Values from experiment

Q: What cell volume has been measured for La3PI3 (I4132, 56 atoms per cell, diffraction)?
A: 1919 Å³.

Q: What cell volume has been measured for C9H2Cl2N2S2 (P-1, Z = 2, 93 K, diffraction)?
A: 457.8 Å³.

Task: give the experimental result for Fe2P (P-62m, Z = 3).
Answer: cell volume 102.4 Å³

Task: give the experimental result for YbCu2Si2 (ThCr2Si2 type, I4/mmm, Z = 2, powder, 300 K, X-ray diffraction).
Answer: cell volume 153.7 Å³

Q: What cell volume has been measured for Cs2CuBr4 (Pnma, Z = 4, diffraction)?
A: 1050 Å³.

Task: give the experimental result for LaH3CSO7 (P43, Z = 4, 293 K, diffraction).
Answer: cell volume 579.1 Å³

Q: What cell volume has been measured for YZnAsO (P4/nmm, Z = 2, powder)?
A: 137.5 Å³.

Task: give the experimental result for C5H8ON2SIBr (P-1, 38 atoms per cell, 294 K, diffraction).
Answer: cell volume 509.6 Å³